DFT results

r2SCAN+rVV10 with HSE06 band edges predicts that the V_Al defect in MgInAlTe4 in I-4 (under the most favorable growth conditions for the defect) has a formation energy with Fermi level in mid gap of 1.97 eV.
r2SCAN+rVV10 predicts that YBiTe3 in P21/m has a mean Bader basin volume (Y) of 16.4 Å³, a mean Bader basin volume (Bi) of 26.9 Å³ and a mean Bader basin volume (Te) of 45.4 Å³.
DFT (r2SCAN) gives Mn2Ru3Pt2Ni3 in P4/mmm (remark: doubtful) a net magnetic moment of 1.03 μB per atom.
HSEsol gives a (311) slab of IrSn2 in Fm-3m (t_film = 5.7 Å) a work function of 4.68 eV.
DFT (r2SCAN) gives spinel ZnSc2S4 (remark: without LO-TO splitting) a highest zone-center phonon frequency of 379 cm⁻¹.
DFT (r2SCAN) predicts that TiV2Mo6 in C2/m has a mean Bader charge (Ti) of 1.14 e, a mean Bader charge (V) of 0.59 e and a mean Bader charge (Mo) of -0.39 e.
r2SCAN+rVV10 shifted to the HSE06 gap predicts that Bi2MnTe4 in C2/m has a calculated onset above band gap of 0.10 eV, an onset of direct absorption at 10 per μm of 1.59 eV, a direct absorption at 589 nm of 43 per μm and an efficiency of an ideal solar cell 0.5 μm thick by direct absorption of 30.5 %.
DFT (r2SCAN) predicts that AuSc2NpO8 in C2/m has an energy above hull of 71 meV/atom, a cohesive energy of 5.80 eV/atom, a density of 6.97 g/cm³ and a formation energy with spin-orbit coupling of -2.626 eV/atom.
Experimentally, FePt (P4/mmm) at ambient pressure has a volume of 13.70 Å³/atom (diffraction). hybrid DFT (HSE06) gives L10 FePt (under 12 GPa) a volume of 13.4 Å³ per atom.
r2SCAN+rVV10 gives Cs2Hg2NpSe5 in P2/c a mean Bader basin volume (Cs) of 38.6 Å³, a mean Bader basin volume (Hg) of 26.0 Å³, a mean Bader basin volume (Np) of 20.5 Å³ and a mean Bader basin volume (Se) of 35.7 Å³.
hybrid DFT (HSE06) predicts that a (11-20) slab of NaTb(SO4)2·H2O in P3121 (terminated by 2 O over 2 O and 2 O, from the bulk band edges) (remark: 4f levels left out) has a surface electron affinity of 1.04 eV.
r2SCAN+rVV10 predicts that Cs2Hg2SnI4 in I4/mmm has a mean Bader charge (Cs) of 0.82 e, a mean Bader charge (Hg) of 0.01 e, a mean Bader charge (Sn) of 0.88 e and a mean Bader charge (I) of -0.63 e.
r2SCAN, against HSE06's band edges gives vanadium incorporated on the Sc sublattice in CaScGaSiO6 in P21/c a defect's donor level, below the conduction-band bottom of 3.49 eV, a defect's acceptor level, above the valence-band top of 4.71 eV and a defect's deepest level, from the nearer band edge of 2.84 eV.
r2SCAN+rVV10 gives Rb3ZrSe3 in C2/m a mean electron effective mass of 0.50 electron masses.
DFT (r2SCAN) predicts that Fe5Ge in P-3m1 has a mean Bader basin volume (Fe) of 11.4 Å³ and a mean Bader basin volume (Ge) of 14.7 Å³.
r2SCAN+rVV10 gives the Fm-3m Pt(111)/R-3c TeO3(11-20) interface, fit 2 a shortest distance across of 1.98 Å and an interface dipole of -0.959 eV.
DFT (r2SCAN) gives the neutral V_N defect in ZnAl2SiN4 in I-42m a change of the net moment by a vacancy of 1 μB.
PBE0 predicts that the Zr_Hf–W_Hf complex in monoclinic HfO2 in P21/c (remark: some electrons of W_Hf–Zr_Hf(-3) may be the host's own; some electrons of W_Hf(-3) may be the host's own) has a binding energy (positive if they attract) (W_Hf(-3) + Zr_Hf(0) → W_Hf–Zr_Hf(-3)) of 0.17 eV.
GAM gives YNi4Si in Cmmm a formation energy of -0.58 eV per atom.
r2SCAN+rVV10 gives the Pm-3n W(110)/Pm-3m PbTiO3(110) interface a shortest distance across of 1.90 Å and an interface dipole of 1.40 eV.
r2SCAN shifted to the HSE06 gap gives Bi2ZnS4 in C2/m a refractive index at 589 nm (nearly perpendicular to the ab plane) of 3.44, a refractive index at 589 nm (at 5° from a) of 3.69 and a refractive index at 589 nm (along b) of 3.85.
When Cs2Cd3Te4 (phase not stated) is measured, the density is 5.54 g/cm³. r2SCAN+rVV10 gives Cs2Cd3Te4 in Ibam an energy above hull of 0.0 meV/atom, a cohesive energy of 2.60 eV/atom, a density of 5.42 g/cm³ and a formation energy with spin-orbit coupling of -0.866 eV/atom.
DFT (r2SCAN) gives the neutral V_Al defect in GaAl3N4 in Cm (under Al-rich growth conditions, 2a site at x = 0.75, y = 0, z = 0.08) a unrelaxed formation energy of 10.23 eV and a change of net moment of 3 μB.
hybrid DFT (HSE06) predicts that CdFe2SiP in I4mm has a volume of 13.3 Å³ per atom.